Simulation summary

formula & space group & case & theory & remark & result & experimental value \\
\hline
hexagonal NdCdGa & P-62m, #189 & - & r2SCAN meta-GGA & - & interband ε2 (3 eV) 15; interband ε2 (5 eV) 7.7 & - \\
Ca3Hf3TaN8 & R-3m & - & HSE06 hybrid DFT & - & sizes of the largest moments within atomic spheres (N) 0.16 μB & - \\
monoclinic BaVAs$_2$O$_8$ & C2/m, #12 & at 15 GPa & DFT (PBEsol) & - & magnetic moment 0.08 μB per atom & - \\
Ia-3d Y$_3$Al$_5$O$_{12}$(110)/P-4m2 AlInAs$_2$(112) [zincblende (110)] junction & - & - & r2SCAN+rVV10 & - & shortest distance across 1.77 Å & - \\
monoclinic Cs$_2$Cd$_2$SnTe$_4$ & C2/m, #12 & - & PET-MAD-S 1.6 (machine-learned potential) & - & volume 38.7 Å³ per atom & - \\
orthorhombic Cr$_2$InAs$_3$ & P2$_1$2$_1$2, #18 & - & r2SCAN+rVV10 & - & density 6.06 g/cm³; energy above competing phases 95 meV/atom; cohesive energy 3.52 eV/atom; states at Fermi level 0.21 per eV per atom & - \\
trigonal Li$_3$DySb$_2$ & P-3m1, #164 & free carriers (electrons) & HSE06 hybrid DFT & - & highest power factor over relaxation time (with a coefficient of at least 100 microvolt per K, 600 K) 32 ×10¹⁰ W/(m K² s) & - \\
monoclinic ZnWO$_4$ & - & Sm$_\text{Zn}$ & r2SCAN with HSE06 band edges & further charges may be stable & unpaired electrons outside 4f shells (charge +1) 0.00; unpaired electrons outside 4f shells (charge 0) 1 & - \\
monoclinic La$_6$AuS$_5$ & C2/m, #12 & - & r2SCAN+rVV10 & - & resistivity times mean free path along worst axis 39.6 ×10⁻¹⁶ Ω m² & - \\
hexagonal BaPt$_2$Cu$_3$ & P6/mmm, #191 & - & r2SCAN meta-GGA & - & states at Fermi level with spin-orbit coupling 0.28 per eV per atom & - \\
YBi(BO3)2 & R-3 & - & r2SCAN meta-GGA & has imaginary modes & most imaginary phonon frequency -33 cm-1; highest phonon frequency 1345 cm-1; highest longitudinal phonon frequency at gamma 1345 cm-1 & - \\
tetragonal B$_2$AsP & I-42d, #122 & - & r2SCAN meta-GGA & - & refractive indices for light polarised (across c) 3.022; refractive indices for light polarised (along c) 3.017 & - \\
β-MnB & - & - & BLYP & - & spin moment of Mn 1.88 μB & - \\
cinnabar-type HgSe & - & - & r2SCAN meta-GGA & signs depend on the cell's orientation & second-harmonic coefficient (d11) -32.6 pm/V & - \\
trigonal Y$_2$Pt$_3$NiAl$_2$ & P3m1, #156 & - & HSE06 hybrid DFT & doubtful: it includes the strain energy of another functional's geometry & formation energy -1.16 eV per atom & - \\
trigonal Pd$_2$AuSn$_2$ & P-3m1, #164 & - & r2SCAN meta-GGA & - & unscreened plasma energy of free electrons 5.38 eV; least unscreened plasma energy over polarisations 4.68 eV; lowest plasmon 12.29 eV; plasmonic quality −ε1/ε2 at 633 nm 0.47; sunlight absorbed by an opaque piece 33 %; daylight through a 10 nm film 22 % & - \\
tetragonal Zn$_6$S$_2$Se$_3$Te & P-4m2, #115 & V$_\text{Se}^{0}$ (site 2 of 2), 24-atom cell, from the pure elements & DFT (PBEsol) & - & formation energy 3.41 eV & - \\
rhombohedral BaSrIrGe & R3m, #160 & - & r2SCAN+rVV10 & - & states at the Fermi level per eV per atom of its element (Ba 5d) 0.77; states at the Fermi level per eV per atom of its element (Sr 4d) 0.63; states at the Fermi level per eV per atom of its element (Ir 5d) 0.83; states at the Fermi level per eV per atom of its element (Ge 4s) 0.072; states at the Fermi level per eV per atom of its element (Ge 4p) 0.71 & - \\
hexagonal Sc$_6$RuTe$_2$ & P-62m, #189 & - & r2SCAN meta-GGA & - & field gradient Vzz (Ru) 11.2 ×10²¹ V/m²; field gradient's asymmetry (Ru) 0.00; quadrupole coupling size (Ru) 125 MHz; highest NQR line (Ru) 37.5 MHz; field gradient Vzz (Te) -8.08 ×10²¹ V/m²; field gradient's asymmetry (Te) 0.00 & - \\
hexagonal CaLaIn & P6$_3$/mmc, #194 & - & r2SCAN meta-GGA & - & reflectance (450 nm) 52 %; reflectance (550 nm) 57 %; reflectance (633 nm) 56 %; reflectance (650 nm) 56 % & - \\
tetragonal AgAu$_2$O$_4$ & I4$_1$/a, #88 & - & r2SCAN meta-GGA & - & formation energy -0.19 eV per atom & - \\
Fm-3m Al(100) on I4/mmm Bi2O2Se(103), fit 2 & - & - & r2SCAN+rVV10 with HSE06 band edges & this method failed a lab check: a barrier's change between two metals on one substrate & electron barrier -0.554 eV; hole barrier 1.50 eV & - \\
rhombohedral MgLa$_2$TiO$_6$ & R-3, #148 & - & HSE06 hybrid DFT & - & volume 12.1 Å³ per atom & MgLa2TiO6 (P21/c): volume = 12.10 Å³/atom (diffraction) \\
Sr2YCu2AlO7 & Ima2 & - & r2SCAN+U & - & largest spin moment within a sphere 0.60 μB; mean spin splitting in the top 1 eV of filled states 0.008 eV; mean spin splitting in the bottom 1 eV of empty states 0.004 eV; best other order less best altermagnet 0.0 meV per magnetic atom & - \\